Computed values

Q: What does HSE06 hybrid DFT give for Rb$_{3}$Li$_{4}$Mg$_{4}$H$_{5}$F$_{10}$ in #38?
A: The calculated E$_{g}$^dir is 6.43 eV and the calculated E$_{gap}$ with SO coupling is 6.40 eV.

Q: What does HSE06 hybrid DFT give for CaMgPtSn in #38?
A: The calculated bandgap energy is 0.00 eV.

Task: estimate the HSE06 hybrid DFT result for an oxygen-on-nitrogen antisite defect next to a hydrogen interstitial defect in sinoite (Si$_{2}$N$_{2}$O).
Answer: metastable transition level ε(+1/0) measured from the VBM 0.47 eV, metastable donor ionization energy (+1/0) 6.14 eV, metastable acceptor ionization energy (0/-1) 6.60 eV and metastable transition level ε(0/-1) measured down from the CBM 0.00 eV

Q: What does r²SCAN with HSE06 band edges give for a fluorine self-interstitial in β-BaZrF$_{6}$?
A: The transition level ε(+1/0) measured from the VBM is 1.21 eV, the donor ionization energy (+1/0) is 7.50 eV, the acceptor ionization energy (0/-1) is 2.42 eV and the transition level ε(0/-1) measured down from the CBM is 6.30 eV.

Task: estimate the r2SCAN meta-GGA result for NbPt$_{8}$ in #139.
Answer: partial DOS of Nb 4d states at E$_{F}$ per eV and Nb atom 0.28 and partial DOS of Pt 5d states at E$_{F}$ per eV and Pt atom 0.87

Q: What does r2SCAN meta-GGA give for the (100) facet of Pd in #225?
A: The electron work function is 5.05 eV.
Measurements on it find a work function of 5.48 eV ((100) face, from a review of measurements).

Task: estimate the r2SCAN meta-GGA result for Ba$_{2}$AlSbSe$_{5}$ in #36.
Answer: powder d$_{eff}$ 9.56 pm/V, largest nonlinear optical coefficient d with fundamental and second harmonic polarised in the same direction 12.4 pm/V and Miller's rule coefficient Δ 0.043 pm/V

Task: estimate the r2SCAN meta-GGA result for Y2Rh2Al in C2/c.
Answer: absorption cross section per unit volume of a small sphere in water from 400 to 700 nm 16 μm²/μm³ and absorption cross section per unit volume of a small sphere in water from 700 to 1350 nm 5.3 μm²/μm³

Q: What does Stillinger-Weber (force field) give for ordered Cd$_{0.2}$Hg$_{0.8}$S$_{0.2}$Se$_{0.8}$ in #44?
A: The lowest optical phonon frequency at Γ (imaginary shown as negative) is 38.12 1/cm.

Q: What does GGA-PBEsol give for Al$_{2}$B$_{3}$N$_{5}$ in #119 (under biaxial strain of +2% in the (100) plane)?
A: The E$_{strain}$ is 13.22 meV per atom and the direction-averaged in-plane stress σ$_{ip}$ (positive for tension) is 13.85 GPa.

Task: estimate the rVV10 result for CuF3 in C2/m (-0.8% biaxial strain in the (001) plane).
Answer: net spin moment 0.50 Bohr magnetons per atom

Task: estimate the r²SCAN+rVV10 result for amorphous Hf30Zr25Ti23Al22 oxide (remark: a learned potential made the glass; this method failed its lab check; its conductivities tend to be low).
Answer: κ$_{AF}$(600 K) 1.15 W/m·K